formula  space group  system  method  remark  average volume per atom [Å³ per atom]  experiment
rhombohedral ThCuLiI6  R3  -  r²SCAN+rVV10  -  37.0  -
cubic NbO (niobium(II) oxide)  Pm-3m  -  DFT-PBEsol  -  12.3  volume = 12.44 Å³/atom (diffraction)
rhombohedral HgPbO2  R-3m  -  r²SCAN+rVV10  -  20.3  -
LiAg6In  Fm-3m  -  DFT-PBEsol  -  16.9  -
tetragonal TiO2 (titanium(IV) oxide)  P4_2/nmc  -  DFT (r2SCAN)  -  9.8  TiO2 (P42/mnm): volume = 10.41 Å³/atom (diffraction)
L21 AlCu2Ti  -  -  DFT (r2SCAN)  -  13.4  volume = 13.66 Å³/atom (diffraction)
B2 RuTi  Pm-3m  -  PET-MAD-S 1.6 (machine-learned potential)  -  14.5  volume = 14.47 Å³/atom (diffraction)
rocksalt barium monosulfide  -  -  DFT (LDA)  -  31.2  volume = 32.58 Å³/atom (diffraction)
Pb4HgS5  Amm2  -  r²SCAN+rVV10  -  26.1  -
rocksalt lead monotelluride  Fm-3m  at a pressure of 1 GPa  GFN1-xTB (tight binding)  -  29.9  PbTe (Fm-3m) at ambient pressure: volume = 33.36 Å³/atom (120 K, diffraction)
cubic Ba4Te3S  Pm-3m  -  r²SCAN+D3(BJ)  -  40.9  -
AgHg  Pnma  -  DFT (r2SCAN)  -  19.8  -
rocksalt silver monobromide  Fm-3m  at a pressure of 2 GPa  GFN1-xTB (tight binding)  -  24.3  AgBr (Fm-3m) at ambient pressure: volume = 24.04 Å³/atom (diffraction)
B2 PtSc  Pm-3m  -  PBE+rVV10L  -  17.8  volume = 17.45 Å³/atom (diffraction)
NaPF6  Fm-3m  -  DFT (r2SCAN)  doubtful  14.3  volume = 13.79 Å³/atom (diffraction)
ZnSe (zinc monoselenide)  -  under biaxial strain of +2% in the (111) plane  DFT-PBEsol  -  22.9  unstrained ZnSe (F-43m): volume = 22.55 Å³/atom (diffraction)
hexagonal ScLu2RbO5  P-6m2  -  r²SCAN+rVV10  -  14.4  -
hexagonal Bi2Ge2Te5  P-3m1  -  r²SCAN+D4  -  31.8  -
2Ha-tantalum(IV) selenide  -  -  DFT (r2SCAN)  -  23.4  volume = 21.58 Å³/atom (diffraction)
orthorhombic MoW2TaC4  Pmm2  -  DFT (r2SCAN)  -  10.6  -
rhombohedral Li4Ca3C5O15  R32  -  DFT (r2SCAN)  -  11.5  -
Li2BeP4O12  C2221  -  hybrid DFT (HSE06)  -  13.3  -
monoclinic CuLiRb4O4  C2/m  -  DFT (r2SCAN)  -  16.9  -
white tin (elemental tin)  -  -  DFT-PBEsol  -  26.9  volume = 27.05 Å³/atom (diffraction)
tetragonal UAuSe  I4/mmm  -  DFT-PBE  -  23.0  -
cubic disilver oxide  Pn-3m  -  hybrid DFT (HSE06)  -  18.3  volume = 17.98 Å³/atom (diffraction)
tetragonal Ba2BO3I  P-42_1m  -  DFT-PBE  -  25.6  -
tetragonal AlGaAs2  P-4m2  -  DFT (r2SCAN)  -  22.8  -
PtTeSe  P3m1  -  r²SCAN+D4  -  22.8  -
tetragonal Si2GeC  P-4m2  -  DFT (r2SCAN)  -  15.1  -
BaAuSi  P63/mmc  -  r²SCAN+rVV10  -  26.8  -
V2F5  C2/c  -  DFT (r2SCAN)  -  12.4  -